Simulation summary

We ran PBEsol+DMFT on ZrVW2N2 (Amm2) and found that its calculated energy band gap is 0.00 eV.
We ran hybrid DFT (HSE06) on lithium barium phosphide (LiBaP) (P63/mmc, hexagonal) and found that its calculated energy band gap is 1.68 eV.
We ran HSE03 on rubidium sodium gallium iodide (Rb2NaGaI4) (P2/m, monoclinic) (lattice parameters set to K2NaGaI4 values) and found that its calculated energy band gap is 3.51 eV.
When Rb2ZnCdOSe2 (Cm, monoclinic) is calculated with PBEsol+U, the calculated energy band gap is 1.53 eV.
We ran DFT (r2SCAN) on sodium palladium indium oxide (Na2PdIn2O6) (C2/m, monoclinic) and found that its calculated energy band gap is 2.31 eV.
We ran PBEsol+D3(BJ) on Al2NP (R3m, rhombohedral) and found that its calculated energy band gap is 0.00 eV.
In experiments on unstrained Ca2CuO3 (Immm), the band gap is 1.7 eV (electron spectroscopy). We ran hybrid DFT (HSE06) on calcium copper oxide (Ca2CuO3) (Immm, orthorhombic) (under uniaxial strain of -1% in the [100] direction) and found that its calculated energy band gap is 0.00 eV.
We ran DSH on C6H4BrNO (P21, monoclinic) and found that its calculated energy band gap is 4.02 eV.